Calculated properties

RbK2I3 [Immm, #71] | HSE | volume 47.6 Å³ per atom
(Ta0.75Fe0.25)2B [I4/mcm, #140], random alloy | r²SCAN (remark: The cell didn't keep the structure that is given, since the atoms of one kind of site moved 0.27 Å together, so its values are those of a distorted form) | volume 12.7 Å³ per atom
Ta5VMn4 [P4/mmm, #123] | r²SCAN | volume 14.4 Å³ per atom
Pt3Al [Pm-3m], -1.6% biaxial strain in the (110) plane | HSE | volume 14.4 Å³ per atom
Si6GeCSn4 [C2, #5], +2.4% (001) biaxial strain | r²SCAN | volume 23.3 Å³ per atom
Ti2TaPd3Ge3 [Amm2, #38] | LDA | volume 15.0 Å³ per atom
GdAlCO [R-3m, #166] | r²SCAN | volume 13.8 Å³ per atom
V2TaC2 [C2/c, #15] | PET-OMat-S (machine-learned potential) | volume 11.3 Å³ per atom
YCuPt2O6 [Cmmm, #65] | r²SCAN+U | volume 11.9 Å³ per atom
La5PAs4 [Immm, #71] | r²SCAN+D3(BJ)-ATM | volume 29.1 Å³ per atom
C31H19N3 [Cc, #9], -1.5% (001) biaxial strain | r²SCAN+D3(BJ) | volume 9.9 Å³ per atom; vs observed: unstrained C31H19N3 (Cc): volume 10.31 Å³/atom (102 K, diffraction)
CaY2C6 [I4/mmm, #139] | r²SCAN | volume 14.4 Å³ per atom
Sr2BaAsPO8 [R3m] | r²SCAN | volume 13.9 Å³ per atom
Zr6FeGaSn [P-6] | GGA-PBEsol | volume 19.9 Å³ per atom
Ti3Co2Au3 [P-62m, #189] | LDA | volume 14.2 Å³ per atom
Sb2SiS5 [P2_1/c, #14] | r²SCAN+rVV10 | volume 25.7 Å³ per atom
one-dimensional long-period superstructure PdCu3 [P4/mmm, #123] | r²SCAN | volume 12.4 Å³ per atom; vs observed: PdCu3 (P4mm): volume 12.61 Å³/atom (diffraction)
Cs2RbPdF6 [I4/mmm, #139] | r²SCAN | volume 20.3 Å³ per atom
Ga2Se3S2 [Cm, #8] | MACE-MPA-0+D3(BJ) (machine-learned potential) | volume 23.5 Å³ per atom
Tl2AuCl4 [P4/mmm, #123] | r²SCAN+rVV10 | volume 30.1 Å³ per atom
Rb5PdAs2 [P6_3/mmc, #194] | r²SCAN+rVV10 | volume 36.9 Å³ per atom
SrCu9Sn4 [I4/mcm, #140] | r²SCAN | volume 16.4 Å³ per atom
Fe2Ni2Ir [C2/m] | r²SCAN | volume 12.1 Å³ per atom
IrAsTe [P2_13, #198] | r²SCAN | volume 19.9 Å³ per atom
Y3Rh2Cu [P-3m1] | r²SCAN | volume 20.2 Å³ per atom
Ba2Sr2Ta3NbO14 [Cm, #8] | r²SCAN | volume 14.4 Å³ per atom
BaCu2GeS4 [P3_121, #152], at 2 gigapascals | r²SCAN | volume 21.0 Å³ per atom; vs observed: BaCu2GeS4 (P31) at ambient pressure: volume 21.65 Å³/atom (diffraction)
LaNi2Sn [Pnma, #62] | r²SCAN | volume 19.6 Å³ per atom
Hf2Ir2Co2ZnIn [P-4m2, #115] | TPSS | volume 15.3 Å³ per atom
VTcGa [P4/mmm, #123] | r²SCAN | volume 14.2 Å³ per atom
MnVRh2 [P4/mmm, #123], 4/4 SL | MACE-MPA-0 (machine-learned potential) | volume 13.9 Å³ per atom
Zr2CuZn3 [Pmm2] | r²SCAN | volume 16.6 Å³ per atom